Formula & Space group & System & Theory & Remark & Surface ionization energy [eV] & observed \\
\hline
Zn2Si2AsP3(11-1) surface & C2, #5 & outermost layer ZnSiAsP, subsurface ZnP, from the bulk band edges & DFT-HSE06 & - & 5.7 & - \\
SnCa3H2(221) surface & Cmcm, #63 & - & DFT-r2SCAN & - & 3.2 & - \\
silicon diselenide (SiSe2) & Ibam, #72 & (110) face & r2SCAN+rVV10 & - & 5.9 & - \\
Fe2O2(TeO3) & P21/c & (10-1) surface, ending in O over O and Fe, from the bulk band edges & DFT-HSE06 & - & 7.5 & - \\
Ru3Nb2Ge2(10-11) surface & R3m, #160 & outermost layer Nb, subsurface Ru, Ge, Ru, Nb and Ru, from the bulk band edges & DFT-HSE06 & - & 3.6 & - \\
Cu2Sr2S3(310) surface & C2/m, #12 & outermost layer Cu, subsurface Sr, from the bulk band edges & DFT-r2SCAN & - & 3.8 & - \\
In2AlN3 & Cmc21 & (100) surface, ending in In over N, from the bulk band edges & DFT-r2SCAN & - & 5.5 & - \\
CrSmS3(100) surface & Pnma, #62 & outermost layer S, subsurface Sm, from the bulk band edges & DFT-r2SCAN & 4f levels left out & 5.8 & - \\
IrAgS2(01-12) surface & R-3m, #166 & - & DFT-r2SCAN & - & 5.2 & - \\
PuK2Cl6(110) surface & C2/m, #12 & 11.7 Å film & DFT-HSE06 & - & 8.2 & - \\
1T-zirconium diselenide(0001) surface & - & outermost layer Se, subsurface Zr, from the bulk band edges & DFT-HSE06 & - & 6.1 & ZrSe2 (P-3m1): surface ionisation energy 6.12 eV (single crystal, (001) face, photoemission) \\
hafnium titanate (HfTiO4) & I-4m2, #119 & (001) face, outermost layer O, subsurface Ti, from the bulk band edges & DFT-r2SCAN & - & 7.0 & - \\
C8H24Cl4N2Pb(110) surface & Cmc2_1, #36 & outermost layer a half-occupied layer of H, subsurface H (out of 3 H), H (out of H2Cl), C, C (out of CCl), a half-occupied layer of H, H, a half-occupied layer of H, a half-occupied layer of H, C, Cl (out of CCl), C, H, HCl (out of H2Cl), 2 H (out of 3 H), a half-occupied layer of H and Pb, from the bulk band edges & r2SCAN+rVV10 & - & 5.8 & - \\
manganese gallium selenide (MnGa2Se4) & P-42m, #111 & (001) face, outermost layer a half-occupied layer of Mn, subsurface 2 Se, from the bulk band edges & DFT-HSE06 & - & 6.6 & - \\
Cd3MgSTe3(11-20) surface & R3m, #160 & 4.5 Å film & DFT-PBEsol & - & 5.7 & - \\
BiMgO3(11-20) surface & R-3, #148 & 8.4 Å film & MS0 & - & 6.1 & - \\